At the GGA-PBEsol level, zinc blende boron phosphide ((111)-plane biaxial strain: -1.5%) shows a calculated band gap of 1.00 eV. In the lab, unstrained BP (adamantine, F-43m) shows a band gap of 2.0 eV (300 K).
At the r²SCAN level, cubic LiMgPdPt (F-43m) shows a calculated band gap of 0.00 eV.
At the HSE level, orthorhombic CsCuTe3Th (Cmcm) shows a calculated band gap of 1.71 eV.
At the PBE+D3 level, cubic cuprous oxide (Cu2O) (Pn-3m) ((001)-plane biaxial strain: -0.5%) shows a calculated band gap of 0.51 eV. Measurements on unstrained Cu2O (cuprite, Pn-3m) find a band gap of 2.1 eV.
According to GGA-PBE, tetragonal AgCuI2 (P-4m2) has a calculated band gap of 1.00 eV.
At the GGA-PBEsol level, trigonal BGaPSb (P3m1) (uniaxial strain ε = -3% along [0001]) shows a calculated band gap of 0.46 eV.
At the DD-RSH-CAM with spin-orbit coupling level, cubic cesium tin chloride (Pm-3m) shows a calculated band gap of 1.19 eV. In the lab, it shows a band gap of 2.83 eV (cubic perovskite, powder, 300 K, UV-visible diffuse reflectance).
At the r²SCAN level, Pd3Zn4 (R-3) shows a calculated band gap of 0.00 eV.